Computed values

With r²SCAN+rVV10, we obtain for BaAl2Te4 (I422) (remark: without LO-TO splitting) a highest zone-center phonon frequency of 353 cm⁻¹. Calculations on InAl3SbAs3 (Pm) (on the lattice of InGa3SbAs3) with r2SCAN (remark: without LO-TO splitting) yield a highest zone-center phonon frequency of 357 cm⁻¹. Calculations on In<sub>4</sub>As<sub>2</sub>PSb (I-4) (+1% (001) biaxial strain) with PET-MAD-S 1.6 (machine-learned potential) (remark: without LO-TO splitting) yield a highest zone-center phonon frequency of 288 cm⁻¹. Calculations on In<sub>2</sub>Ga<sub>2</sub>AlN<sub>5</sub> (Imm2) with r2SCAN (remark: without LO-TO splitting) yield a highest zone-center phonon frequency of 714 cm⁻¹. With SevenNet-0 (machine-learned potential), we obtain for CeRhCoSnSi (Imm2) (remark: without LO-TO splitting) a highest zone-center phonon frequency of 398 cm⁻¹. Calculations on Ta<sub>2</sub>TiAlN<sub>2</sub> (P4/nmm) with PBEsol (remark: without LO-TO splitting) yield a highest zone-center phonon frequency of 537 cm⁻¹. Calculations on ScNbMoGa (P4mm) with HSE06 (remark: without LO-TO splitting) yield a highest zone-center phonon frequency of 281 cm⁻¹. With PBEsol, we obtain for CdBe2S2Se (Imm2) (+1.6% uniaxial strain along [100], other dimensions held) (remark: without LO-TO splitting) a highest zone-center phonon frequency of 554 cm⁻¹. With r2SCAN, we obtain for CeOsSi (P4/nmm) (remark: without LO-TO splitting) a highest zone-center phonon frequency of 354 cm⁻¹. With MACE-MPA-0 (machine-learned potential), we obtain for ZnRuAs (P4/nmm) (remark: without LO-TO splitting) a highest zone-center phonon frequency of 213 cm⁻¹. Calculations on Zr<sub>2</sub>Pt<sub>2</sub>GaSb (I-42d) with HSE06 (remark: without LO-TO splitting) yield a highest zone-center phonon frequency of 240 cm⁻¹. Calculations on CdMgSSe (R3m) (-1.5% (0001) biaxial strain) with r2SCAN (remark: without LO-TO splitting) yield a highest zone-center phonon frequency of 371 cm⁻¹. Calculations on LaAgPdIn (R3m) with PBEsol (remark: without LO-TO splitting) yield a highest zone-center phonon frequency of 161 cm⁻¹. Calculations on RhSbSe (P213) (at 10 GPa) with r2SCAN (remark: without LO-TO splitting) yield a highest zone-center phonon frequency of 272 cm⁻¹. With PET-OMat-S+D3(BJ) (machine-learned potential), we obtain for Cd<sub>3</sub>Be<sub>2</sub>S<sub>4</sub>Te (R3m) (remark: without LO-TO splitting) a highest zone-center phonon frequency of 616 cm⁻¹. Calculations on LuCoIrGe2 (I-4m2, #119) ((001) plane strained biaxially by +1.5%, remaining dimensions unchanged) with HSE06 (remark: without LO-TO splitting) yield a highest zone-center phonon frequency of 295 cm⁻¹. Calculations on SrPd<sub>3</sub>O<sub>6</sub> (Cmmm) with r2SCAN (remark: without LO-TO splitting) yield a highest zone-center phonon frequency of 629 cm⁻¹. With HSE06, we obtain for In<sub>3</sub>Al<sub>2</sub>P<sub>2</sub>As<sub>3</sub> (R3m) (+0.5% (0001) biaxial strain) (remark: without LO-TO splitting) a highest zone-center phonon frequency of 437 cm⁻¹. Calculations on VSbO<sub>5</sub> (P4/nmm) with BEEF-vdW (remark: without LO-TO splitting) yield a highest zone-center phonon frequency of 1021 cm⁻¹. Calculations on SrTiO<sub>3</sub> (R-3) with r2SCAN (remark: has imaginary modes; without LO-TO splitting) yield a highest zone-center phonon frequency of 701 cm⁻¹. Experiment gives SrTiO3 (cubic perovskite, Pm-3m) a highest zone-centre phonon of 546 cm⁻¹ (earlier experimental reports). Calculations on SrHfO<sub>3</sub> (Cmcm) (-1.5% (010) biaxial strain) with r2SCAN (remark: without LO-TO splitting) yield a highest zone-center phonon frequency of 839 cm⁻¹. With r2SCAN, we obtain for GaNbO4 (C2/m) (remark: without LO-TO splitting) a highest zone-center phonon frequency of 926 cm⁻¹. Calculations on ScGa<sub>2</sub>Al<sub>2</sub>N<sub>5</sub> (R3m) (+1% (0001) biaxial strain, out-of-plane dimension fixed) with PBEsol (remark: without LO-TO splitting) yield a highest zone-center phonon frequency of 768 cm⁻¹. With PET-OMAD-S (machine-learned potential), we obtain for Ta6AgPd3 (Amm2) (remark: without LO-TO splitting) a highest zone-center phonon frequency of 189 cm⁻¹.